[experimental] Al3Pt2 (P-3m1): formation enthalpy = -475 kJ/mol
[experimental] LiH (Fm-3m, 298 K): formation enthalpy = -91 kJ/mol
[experimental] FeHO2 (Cmc21, at 298 K, by acid-solution calorimetry): formation enthalpy = -550 kJ/mol
[experimental] Zr5Sn3 (P63/mcm): formation enthalpy = -570 kJ/mol
[experimental] BaBr2 (Pnma, 298.15 K): formation enthalpy = -758 kJ/mol
[experimental] NdIr2 (Fd-3m, by direct synthesis calorimetry): formation enthalpy = -203 kJ/mol
[experimental] HfAl (Cmcm): formation enthalpy = -80 kJ/mol
[experimental] AlBr3 (P21/c, 298.15 K): formation enthalpy = -527 kJ/mol
[experimental] HfCo (Pm-3m, by direct synthesis calorimetry): formation enthalpy = -86 kJ/mol
[experimental] CaCO3 (R-3c, 298.15 K): formation enthalpy = -1210 kJ/mol
[experimental] Ag2SeO3 (P21/c): formation enthalpy = -365 kJ/mol
[experimental] AlFe0.5Ni0.5 (Pm-3m): formation enthalpy = -89 kJ/mol
[experimental] Fe2SiO4 (Pnma, 298.15 K): formation enthalpy = -1480 kJ/mol
[experimental] Na3Hg2 (P42/mnm, at 291 K): formation enthalpy = -86 kJ/mol
[experimental] Li2MoO4 (R-3, 298.15 K): formation enthalpy = -1520 kJ/mol
[experimental] BeBr2 (Ibam, powder, 298.15 K): formation enthalpy = -356 kJ/mol